MgAl₂O₄(111) [Fd-3m] grown on Nb₂O₅(100) [C2/c]; r2SCAN+rVV10 with HSE06 band edges; hole barrier from MgAl₂O₄ into Nb₂O₅ -0.11 eV; electron barrier from Nb₂O₅ into MgAl₂O₄ 3.06 eV
alpha-quartz SiO₂, zirconium dopant on a silicon site next to a vacant silicon site; r2SCAN (remark: Zr_Si–v_Si(-4) can rearrange into a lower defect; Zr_Si–v_Si(-4) has rearranged away from the named sites; Zr_Si–v_Si(-4) may not be converged; Zr_Si–v_Si can rearrange into a lower defect; v_Si(-4) may not be converged); binding energy ((Zr_Si–Va_Si)⁴⁻ from Zr_Si⁰ + Va_Si⁴⁻, isolated defects minus complex) 1.57 eV
La4Ir8P7 [P21/m], 193Ir Mössbauer spectrum; r2SCAN; average Mössbauer isomer shift (IS) referenced to iridium metal -0.32 mm/s
C20H26O16Zn2 [P-1]; r2SCAN + SOC; hole-band spin splitting 0.00 meV; valence-band spin-splitting coefficient α 0.00 eV Å; CB spin splitting 0.00 meV; coefficient α of the linear-in-k spin splitting in the conduction band 0.00 eV Å
ZnInAlSeTe₃ [P1, No. 1]; PBEsol; E_form -0.43 eV/atom
Ti₂₀Ge₉Sb₃ [Pm, No. 6]; r2SCAN; total DOS at the Fermi energy calculated with SOC 0.68 per eV per atom
orthorhombic PtSi, uniaxially strained by +2% along [001], zero transverse strain; r2SCAN; lowest Γ-point phonon frequency excluding acoustic modes (imaginary reported as negative) -28.64 cm-1
RbAgLaBr₅ [C2/c, No. 15]; r2SCAN+rVV10; mean Bader charge on rubidium atoms 0.86 e; mean Bader charge on silver atoms 0.50 e; mean Bader charge on lanthanum atoms 2.02 e; mean Bader charge on bromine atoms -0.68 e
Au4InP10 [R3m]; r2SCAN; E_form -0.14 eV/atom
Ti₃O(22-41) slab [P6/mmm, No. 191]; r2SCAN; E_vac − EF 3.16 eV
Sc2MnSi [Amm2]; r2SCAN; mean Bader charge on scandium atoms 1.41 e; mean Bader charge on manganese atoms -1.03 e; mean Bader charge on silicon atoms -1.80 e
Y2IrAu3Al4 [P-4m2]; r2SCAN (remark: metallic, and in good metals electrons carry most of the heat); Pugh ratio (K/G) 3.00; longitudinal wave velocity 4.25 km s⁻¹; shear sound velocity 2.04 km s⁻¹; average sound velocity 2.30 km s⁻¹; T_Debye 257 K; minimum lattice thermal conductivity 0.65 W m-1 K-1
Na2AuSb [Cmcm], at 300 K; r2SCAN+rVV10; 50% thermal conductivity accumulation frequency 25 cm-1; 90% thermal conductivity accumulation frequency 119 cm-1
ZnO(1 0 0) slab [Pnma, No. 62], d_slab = 8.5 Å; r2SCAN-L; calculated minimum direct band gap 1.333 eV; vs experimental value: bulk ZnO (P63mc): band gap 3.37 eV (300 K)
Rb₂S₃ [Cmc2₁, No. 36], holes; r2SCAN + SOC; Seebeck coefficient (1e+18 cm⁻³ doping, 600 K) 753 μV K⁻¹; Seebeck coefficient (1e+19 cm⁻³ doping, 600 K) 554 μV K⁻¹; Seebeck coefficient (1e+20 cm⁻³ doping, 600 K) 356 μV K⁻¹; Seebeck coefficient (1e+21 cm⁻³ doping, 600 K) 157 μV K⁻¹
Li₂UV₂S₆ [C2/m, No. 12]; r2SCAN; largest sphere-integrated spin magnetisation 1.91 μB
galena (PbS), neutral vacant sulfur site, under sulfur-rich conditions; r2SCAN+rVV10; defect formation energy 2.47 eV
V(CO₃)₂ [C2/c, No. 15]; r2SCAN+U; mean Bader charge on vanadium atoms 2.32 e; mean Bader charge on carbon atoms 2.43 e; mean Bader charge on oxygen atoms -1.20 e
Zr5GeSb3 [P63/mcm]; r2SCAN; Fermi velocity vF (rms) 0.36 ×10⁶ m/s; logarithmic average phonon frequency ω_log 16 meV; Allen–Dynes root-mean-square phonon frequency ω2 18 meV; λ⟨ω²⟩ 130 meV²; median phonon energy weighted by α²F(ω)/ω 17 meV; energy of the highest-frequency phonon mode 34 meV
Na2LiAsS4 [I-42m]; r2SCAN; dNN(As–S) 2.18 Å; dNN(Li–S) 2.56 Å; dNN(Na–S) 2.97 Å
MgZrGa₂ [P4/mmm, No. 123]; r2SCAN; E_form -0.49 eV/atom
M-YTaO₄; HSE06; calculated minimum direct energy gap 5.92 eV; D_calc 7.56 g/cm^3; formation energy with respect to competing phases 6 meV atom⁻¹; vs experimental value: band gap 5.0 eV (transmittance); YTaO4 (phase not stated): density 7.5 g/cm³ (Nb-activated phosphor)
VPd₃Cu₂ [P4/mmm, No. 123]; r2SCAN; mean Bader atomic volume of vanadium 10.5 Å^3; mean Bader atomic volume of palladium 16.4 Å^3; mean Bader atomic volume of copper 11.2 Å^3
LaRh₃Si₂ [P6/mmm, No. 191], holes; r2SCAN + SOC (remark: The undoped crystal's own electrons and holes change the coefficient by 10 μV/K or more up to 10²¹ per cm³ at 300 K, up to 10²¹ at 600 K and up to 10²¹ at 900 K, and the second set's often at heavier doping and lower temperature too. Those values, of which some even have their sign reversed, hang on the overlap, and on giving electrons and holes the same relaxation time); maximum PF/τ at 300 K 0.31 ×10¹⁰ W/(m K² s); maximum PF/τ at 600 K 0.19 ×10¹⁰ W/(m K² s)